Computed values

formula; space group; system; method; remark; result; experimental value
BaGa₂TeO₆; #15; -; r2SCAN; -; "hole effective mass along the b axis 3.2 m_e; valence-band hole effective mass at an angle of 8° to the reciprocal axis c* 4.8 m_e; mh* (8° from a) 11 m_e"; -
Sc₇AsS₅; #63; -; r2SCAN; metallic, and in good metals electrons carry most of the heat; "K/μ 1.81; longitudinal sound velocity 6.80 km/s; shear sound velocity 3.83 km/s; mean sound speed 4.27 km/s; characteristic Debye temperature Θ 481 K; κph,min 1.2 W m-1 K-1"; -
eta2-CuAl; -; neutral vacancy on the Al sublattice (VAl), aluminum-rich environment, lattice site 2d at (x, y, z) = (0, 0.5, 0.5); r2SCAN; -; "formation energy before geometry optimization 1.28 eV; variation of the total magnetic moment 0.0 Bohr magnetons"; -
K₄SnTe₂Se₂; #62; -; r2SCAN+rVV10; -; specific heat cv at 298 K 0.318 kJ/(kg K); -
SiBiTe3; R-3; sheet, 2 layers; HSE06+D3; -; computed band gap Eg 1.7 eV; bulk SiBiTe3 (R-3): band gap 0.25 eV (infrared absorption edge)
ordered In₀.₅Al₀.₅P₀.₇₅As₀.₂₅; #160; -; rSCAN; -; computed band gap Eg 1.3 eV; -
wurtzite InP; P63mc; -; PET-OMAD-S (machine-learned potential); -; "vt (polycrystal) 2.506 km/s; elastic Debye temperature θD 283.3 K"; InP (zincblende, F-43m): transverse speed of sound 3.1 km/s (300 K), Debye temperature 321 K (0 K)
GeSi₂O₂; #4; -; r2SCAN; -; total magnetic moment per atom 0.0 Bohr magnetons per atom; -